Computed values

Ca3NF3 (Pm-3m) | an optimally tuned hybrid (PBE-based) | calculated excess of the least direct gap over the band gap, by the optimally tuned hybrid 0.00 eV | tuned share of exact exchange at short range 22.4 % | spread of the Wannier function that it's tuned on 1.90 Å²
zinc blende AlN, -1% biaxial strain in the (001) plane | TM | calculated smallest direct gap 4.304 eV; vs experimental value: AlN (F-43m): smallest direct gap 5.93 eV (film, spectroscopic ellipsometry)
ordered MgTe0.5Se0.5(100) surface (P-4m2) | DFT (r2SCAN) | surface energy 0.4 J/m2
NiPO4 (I41/a), at 6 GPa | HISS | volume 10 Å³/atom
Li4O(OH)2 (I4/mmm) | GW (G0W0@r²SCAN) | calculated band gap 7.5 eV
HfWMn4 (F-43m) | DFT (PBEsol) | volume 13 Å³/atom
Hf7Sb2As2 (Imm2) | DFT (r2SCAN) | unscreened plasma energy of free electrons 2.89 eV | least unscreened plasma energy over polarisations 2.35 eV | lowest plasmon 18.48 eV | sunlight absorbed by an opaque piece 48 % | daylight through a 10 nm film 27 % | width of hyperbolic range 0.00 eV
MgO (Fm-3m), F(O) center, in the growth that favours it most | r²SCAN with HSE06 band edges (remark: further charges may be stable) | formation energy with Fermi level in mid gap -0.50 eV
Ce2OS2 (P21/c) | DFT (r2SCAN) | largest atomic moment 0.93 μB | magnetisation 0.21 T | lead of parallel spins over the best other order 1 meV per magnetic atom
Zr2Ni6Ge (P-3m1) | DFT (r2SCAN) | electrons per atom (filled shells, Ge 4p) 3.2 | band centre from the Fermi level (filled shells, Ge 4p) -4.44 eV
ordered Cu2Cd0.5Zn0.5GeO4 (P2/c) | DFT (r2SCAN) | formation energy -1.2 eV/atom
Cd4Sb2S (I4/mmm) | DFT (PBEsol) | volume 27 Å³/atom
OsPt6Ni (P4/mmm) | DFT (PBEsol) (remark: without LO-TO splitting) | highest zone-center phonon frequency 204 cm-1
ordered Cs0.5Li0.5OsO4 (C2/m), osmium-189 Mössbauer spectra | DFT (r2SCAN) | isomer shift against a source of ¹⁸⁹Ir (Os) -2.73 mm/s
pyrite-type IrO2 | DFT (r2SCAN) (remark: without LO-TO splitting) | highest zone-center phonon frequency 686 cm-1; vs experimental value: IrO2 (rutile, P42/mnm): highest zone-centre phonon 752 cm⁻¹ (A1g, highest of Raman-active modes only, Raman scattering)
Ba2ScTaSe6 (Fm-3m) | r²SCAN+rVV10 | distance to the next valence band 0.00 eV